* AlTi2O5 (Cmcm): GW (G₀W₀@HSE06) energy separation between the spin-up and spin-down valence band maxima 4.19 eV, magnitude of the conduction-band-edge exchange splitting 0.28 eV, QP weight at the VBM 0.67, Z factor at the conduction band edge 0.69
* MoB2O6 (Pmn2_1): r2SCAN+U ρ 2.99 g/cm^3, formation energy ΔE_cp relative to the most competing phases 60 meV per atom
* Fe2O3 (Pc): r2SCAN+U enthalpy of formation -1.7 eV per atom [observed: Fe2O3 (α, haematite, corundum type, R-3c): formation enthalpy = -822 kJ/mol (298 K)]
* SrBi2O6 (P-31m): PET-MAD-S 1.6 (machine-learned potential) V/N 16 Å3/atom [observed: volume = 15.77 Å³/atom (diffraction)]
* Sr4Pd2Au (Cm): r2SCAN stiffness matrix element C11 52.3 GPa, stiffness matrix element C12 26.9 GPa, stiffness matrix element C13 18.4 GPa, stiffness matrix element C22 52.1 GPa, stiffness matrix element C23 25.4 GPa, stiffness matrix element C33 53.2 GPa
* La3Y (P-6m2): r2SCAN bulk modulus of elasticity 26.7 GPa
* C12H6Li2O4 (P2_1/c), hydrogen vacancy, Wyckoff 4e, x = 0.5, y = 0.05, z = 0.17: HSE06 (+/0) thermodynamic transition level above the valence band edge 0.65 eV, (+/0) thermodynamic transition level below the conduction band edge 2.62 eV, (0/−) thermodynamic transition level above the valence band edge 2.85 eV, (0/−) thermodynamic transition level below the conduction band edge 0.41 eV
* Li3YBr4Cl2 (C2): HSE06 computed E_g (direct) 5.36 eV, computed band gap in the presence of spin-orbit coupling 5.27 eV
* NASICON-type NaHf2(AsO4)3, substitutional magnesium impurity at the sodium site: HSE06 (+/−) thermodynamic transition level above the valence band edge 4.36 eV, (+/−) thermodynamic transition level below the conduction band edge 1.84 eV
* HfS3 on SnSe2: r2SCAN+rVV10 interfacial binding energy (E_b) 14.8 meV/Å², interlayer spacing 3.38 angstrom, interface dipole Δ -0.0814 eV
* FrBr2 (C2/m): TASK (remark: doubtful) harmonic mean of the directional hole effective masses 1.177 m_0
* NaCaCeBr6 (P-31c): r2SCAN+U EFG V_zz (Na) 0.045 ×10²¹ V/m², η of the EFG at Na 0.00, magnitude of the Na quadrupole coupling constant 0.112 MHz, highest Na NQR frequency 0.056 MHz, EFG V_zz (Ca) 0.29 ×10²¹ V/m², η of the EFG at Ca 0.00
* V2MnIr3 (Cmmm): r2SCAN N(E_F) including spin-orbit coupling 0.61 per eV per atom, SOC-corrected cohesive energy 5.82 eV per atom
* Hf4FePd (P4/mcc): r2SCAN Bader partial charge averaged over Hf sites 0.92 e, Bader partial charge averaged over Fe sites -2.04 e, Bader partial charge averaged over Pd sites -1.64 e
* ordered Bi2Se0.5S2.5 (C2/m), holes: r2SCAN with spin–orbit coupling (remark: The undoped crystal's own electrons and holes change the coefficient by 10 μV/K or more up to 10¹⁸ per cm³ at 300 K, up to 10²⁰ at 600 K and up to 10²⁰ at 900 K, and the second set's often at heavier doping and lower temperature too. Those values, of which some even have their sign reversed, hang on the gap, and on giving electrons and holes the same relaxation time. r2SCAN usually makes a gap too narrow. HSE06 gives these bands a gap of 0.44 eV) thermopower S with 1e+18 carriers/cm³ at 600 K -200 μV/K, thermopower S with 1e+19 carriers/cm³ at 600 K -104 μV/K, thermopower S with 1e+20 carriers/cm³ at 600 K 286 μV/K, thermopower S with 1e+21 carriers/cm³ at 600 K 160 μV/K
* La2Ni3RhGe4 (C222), substitutional aluminum impurity at the germanium site (site 1 of 3), sublattice concentration 1/12: PBEsol mean density of states in a window of roughly ±0.4 eV centred on E_F 0.619 states/eV per atom